DFT results

Q: What does r²SCAN+rVV10 give for MgTe2F10 in Ibam?
A: The formation energy is -2.6 eV per atom.

Q: What does rVV10 give for C14H24Ge2 in C2/m?
A: The formation energy is -0.1 eV per atom.

Task: estimate the PET-OMat-S (machine-learned potential) result for PdScTi in P-62m.
Answer: formation energy -0.5 eV per atom

Q: What does r²SCAN+rVV10 give for HoRbS2 in R-3m?
A: The formation energy is -2.2 eV per atom.

Task: estimate the r2SCAN result for Ba3O12Sc2SrTa2 in P2_1/m.
Answer: formation energy -3.5 eV per atom

Task: estimate the vdW-DF-cx result for AgAlCd2Se4 in I-42m (remark: doubtful: it includes the strain energy of another functional's geometry).
Answer: formation energy -0.5 eV per atom

Q: What does r²SCAN+rVV10 give for I2PaSe2 in C2/m?
A: The formation energy is -1.1 eV per atom.

Q: What does r²SCAN+rVV10 give for SeTe3 in P3_121?
A: The formation energy is 0.0 eV per atom.

Task: estimate the r²SCAN+rVV10 result for 2H-WSe2 in P63/mmc.
Answer: formation energy -0.6 eV per atom
Experimentally, it has a formation enthalpy of -185.3 kJ/mol (298 K).

Q: What does mBEEF give for La2PtPdP2 in P-6m2?
A: The formation energy is -1.5 eV per atom.

Q: What does r²SCAN+U give for Fe23O25 in P-1?
A: The formation energy is -1.5 eV per atom.

Q: What does r²SCAN+U give for YV2O5 in P21/c?
A: The formation energy is -3.0 eV per atom.

Q: What does MACE-MPA-0 (machine-learned potential) give for HfSn2O6 in P-31m?
A: The formation energy is -2.4 eV per atom.

Q: What does r²SCAN+U give for Cu2F8Pd in P2_1/c?
A: The formation energy is -1.7 eV per atom.

Q: What does r²SCAN+rVV10 give for AsBa2Li2P in P-6m2?
A: The formation energy is -1.2 eV per atom.

Q: What does LDA give for La2Mg2NSb2 in I4/mmm?
A: The formation energy is -1.1 eV per atom.